First-principles data

* Lu2CoAl3 (P63/mmc): r²SCAN energy above hull 0.0 meV/atom, cohesive energy 4.53 eV/atom, states at Fermi level 0.42 per eV per atom, unenhanced Sommerfeld coefficient 6.00 mJ/(mol K²), density 7.65 g/cm³
* Pd<sub>5</sub>Ag<sub>5</sub>Au<sub>2</sub> (C2/m): r²SCAN energy above hull 6 meV/atom, cohesive energy 3.57 eV/atom, states at Fermi level 0.31 per eV per atom, unenhanced Sommerfeld coefficient 8.9 mJ/(mol K²), density 12.49 g/cm³, formation energy with spin-orbit coupling -0.098 eV/atom
* LaRh<sub>2</sub>B<sub>2</sub>O (I4/mmm), shear strain of +4.5% between the [110] and [001] directions: PBEsol+DMFT electronic heat capacity coefficient γ 5.064 mJ/(mol K²)
* Mg3Pt12Sn (P4/mmm): r²SCAN energy above hull 2 meV/atom, cohesive energy 5.35 eV/atom, states at Fermi level 0.79 per eV per atom, unenhanced Sommerfeld coefficient 29.9 mJ/(mol K²), density 17.03 g/cm³, formation energy with spin-orbit coupling -0.535 eV/atom
* CaZnS2 (Pmn21): r2SCAN+rVV10, harmonic top of the phonon spectrum by r2SCAN 385 cm⁻¹, vibrational entropy at 298 K by r2SCAN 120.4 J/(mol K), most imaginary phonon (negative, or 0 if there is none) by r2SCAN 0 cm⁻¹, root-mean-square displacement of Zn along one axis at 0 K by r2SCAN with dispersion forces 0.0496 Å, mean frequency of Zn's vibrations by r2SCAN 138 cm⁻¹, mean force constant of Zn by r2SCAN 96 N/m
* PdCu<sub>2</sub>Sn<sub>4</sub> (R-3m): PBEsol+DMFT electronic heat capacity coefficient γ 5.943 mJ/(mol K²)
* Pd<sub>2</sub>Pt<sub>4</sub>Au (C2/m): r²SCAN energy above hull 40 meV/atom, cohesive energy 4.92 eV/atom, states at Fermi level 1.53 per eV per atom, unenhanced Sommerfeld coefficient 25.27 mJ/(mol K²), density 18.27 g/cm³, formation energy with spin-orbit coupling -0.021 eV/atom
* Ba2AuIn7 (P4mm): r²SCAN energy above hull 0.0 meV/atom, cohesive energy 2.99 eV/atom, states at Fermi level 0.35 per eV per atom, unenhanced Sommerfeld coefficient 8.2 mJ/(mol K²), density 7.30 g/cm³, formation energy with spin-orbit coupling -0.573 eV/atom
* RbTaWO<sub>6</sub> (Ima2): r²SCAN isochoric heat capacity (50 K) 45.9 J/(mol K), isochoric heat capacity (100 K) 85.5 J/(mol K), isochoric heat capacity (200 K) 141.3 J/(mol K), isochoric heat capacity (298 K) 171.9 J/(mol K), isochoric heat capacity (600 K) 207.0 J/(mol K), isochoric heat capacity (1000 K) 217.8 J/(mol K)
* SrCa<sub>2</sub>Cu<sub>3</sub>O<sub>6</sub> (C2/m): PBEsol+DMFT electronic heat capacity coefficient γ 11.52 mJ/(mol K²)
* CaLaY2S4 (P2/m): r²SCAN energy above hull 24 meV/atom, cohesive energy 5.59 eV/atom, states at Fermi level 0.41 per eV per atom, unenhanced Sommerfeld coefficient 7.68 mJ/(mol K²), density 4.45 g/cm³
* Ba<sub>3</sub>Sc<sub>2</sub>Bi<sub>4</sub> (C2/m): r2SCAN+rVV10 energy above hull 67 meV/atom, cohesive energy 3.80 eV/atom, states at Fermi level 0.19 per eV per atom, unenhanced Sommerfeld coefficient 3.96 mJ/(mol K²), density 6.36 g/cm³, formation energy with spin-orbit coupling -0.974 eV/atom
* titanite-type CaGe<sub>2</sub>O<sub>5</sub> (C2/c): r²SCAN vibrational entropy (50 K) 5.6 J/(mol K), vibrational entropy (100 K) 27.2 J/(mol K), vibrational entropy (200 K) 84.0 J/(mol K), vibrational entropy (298 K) 135.2 J/(mol K), vibrational entropy (600 K) 251.2 J/(mol K), vibrational entropy (1000 K) 347.2 J/(mol K)
* Rh<sub>2</sub>Al<sub>2</sub>Ge (P-3m1): PBEsol+DMFT electronic heat capacity coefficient γ 4.735 mJ/(mol K²)
* ZrTi<sub>5</sub>C<sub>6</sub> (C2/m): r²SCAN energy above hull 45 meV/atom, cohesive energy 7.17 eV/atom, states at Fermi level 0.13 per eV per atom, unenhanced Sommerfeld coefficient 3.7 mJ/(mol K²), density 5.23 g/cm³
* MnP-type PdGe (Pnma): r²SCAN volume at 300 K 16.33 Å³/atom, density at 300 K 9.10 g/cm³, static bulk modulus 136 GPa, bulk modulus at 0 K 133 GPa, bulk modulus at 300 K 128 GPa, heat capacity at constant pressure at 300 K 49.2 J/(mol K); vs measured: volume = 15.75 Å³/atom (diffraction)